Simulation summary

Cu4 P10 Sn1 (space group #160), Ge on the P site, Wyck. 9b, frac. coords. 0.17 0.83 0.33 by r2SCAN with HSE06 band edges -> (0/-) level relative to the valence band maximum 0.19 eV, (0/-) level's depth below the conduction band minimum 0.85 eV
CdTe (space group P6422), electrons by r2SCAN + spin-orbit coupling (remark: The undoped crystal's own electrons and holes change the coefficient by 10 μV/K or more up to 10¹⁸ per cm³ at 900 K, and the second set's often at heavier doping and lower temperature too. Those values hang on the gap, and on giving electrons and holes the same relaxation time. r2SCAN usually makes a gap too narrow. HSE06 gives these bands a gap of 0.81 eV) -> peak τ-scaled power factor σS²/τ at room temperature 1.0 ×10¹⁰ W/(m K² s), peak τ-scaled power factor σS²/τ at 600 K 2.8 ×10¹⁰ W/(m K² s), peak τ-scaled power factor σS²/τ at 900 K 6.2 ×10¹⁰ W/(m K² s)
Al9 Pd2 Y1 (space group #141) by DFT (r2SCAN) -> bare intraband plasma frequency ħω_p 3.48 eV, minimum Drude plasma frequency over polarization directions 3.04 eV, lowest plasmon energy 15.96 eV, Q<sub>LSP</sub> (−ε′/ε″) at 633 nm 0.49, solar absorptance of an opaque sample 29 %, visible light transmission (VLT) through a 10 nm film 16 %
orthorhombic perovskite YInO<sub>3</sub> by DFT (LDA) (remark: doubtful: it includes the strain energy of another functional's geometry) -> formation energy per atom -2.8 eV/atom
Co1 Mn5 Ti6 (space group #71) by DFT (r2SCAN) -> elastic stiffness constant C<sub>44</sub> 60.8 GPa, elastic stiffness constant C<sub>55</sub> 87.9 GPa, elastic stiffness constant C<sub>66</sub> 59.1 GPa
Rb2KMnCl6 (space group P21/c) by r2SCAN+U+rVV10 -> V<sub>zz</sub>(Rb) 1.77 ×10²¹ V/m², Rb quadrupolar asymmetry parameter η<sub>Q</sub> 0.50, Rb quadrupolar coupling magnitude 5.73 MHz, highest pure quadrupole resonance frequency of rubidium 2.98 MHz, V<sub>zz</sub>(K) -2.19 ×10²¹ V/m², K quadrupolar asymmetry parameter η<sub>Q</sub> 0.36
α-N (space group #205) by rVV10 (remark: doubtful: the result may have an error that comes from the set-up or the analysis) -> min. optical phonon freq. at Γ (imag. as negative) -34.13 1/cm
LaPdAl4Ge2 (space group R-3m) by DFT (r2SCAN) -> volume-normalized absorption cross section of a small nanosphere in water (400–700 nm) 13 μm²/μm³, volume-normalized absorption cross section of a small nanosphere in water (700–1350 nm) 5.1 μm²/μm³
LaCuGaAl2 (space group Imm2) by DFT (r2SCAN) -> mean net atomic charge of La from Bader analysis 1.39 e, mean net atomic charge of Cu from Bader analysis -1.51 e, mean net atomic charge of Ga from Bader analysis -0.69 e, mean net atomic charge of Al from Bader analysis 0.41 e
ZnIn2Se4 (space group P-42m) by HISS -> calculated E<sub>g</sub> (direct) 2.268 eV, hole eff. mass (directional harmonic avg.) 0.367 m_0, Hill shear modulus 23.07 GPa, Hill Young's modulus E<sub>H</sub> 58.38 GPa, second-order elastic constant C<sub>11</sub> 60.90 GPa, second-order elastic constant C<sub>12</sub> 33.48 GPa; vs expt.: ZnIn2Se4 (alloy, I-42m): smallest direct gap = 1.82 eV
Ag5AtF4 (space group C2/m) by hybrid DFT (HSE06) -> calculated smallest direct band-gap energy E<sub>g</sub>,dir 0.33 eV, calculated electronic band gap E<sub>g</sub> with SOC included 0.00 eV
Cu1 Ga1 Hf1 (space group #187) by r2SCAN+rVV10+SOC -> formation energy per atom -0.5 eV/atom